1. Li4TcO5 (space group I4/m): HSE maximum magnetic moment on an individual atom 0.61 μB, saturation magnetic polarisation Js 0.03 T, energy by which FM order is favored over the best competing order -20 meV per magnetic atom
2. tetragonal CaSc5Al4 (space group No. 123): r²SCAN highest zone-centre vibrational wavenumber excluding the longitudinal-optical (LO) shift 293 cm^-1, lowest optical phonon frequency 76 cm^-1, vibrational frequency of calcium moving in phase with its own copies 117 cm^-1
3. BaS3 (space group P-421m): r²SCAN, static, by perturbation theory static Kurtz–Perry effective NLO coefficient dKP 1.94 pm/V, maximum co-polarised NLO coefficient d in the static limit 2.65 pm/V
4. calcite-type VBO3 (space group No. 167): r²SCAN+rVV10 maximum magnetic moment on an individual atom 1.59 μB, saturation magnetic polarisation Js 0.53 T, energy by which FM order is favored over the best competing order 11.4 meV per magnetic atom; vs experiment: saturation moment per atom 0.362 μB (single crystal, static magnetisation)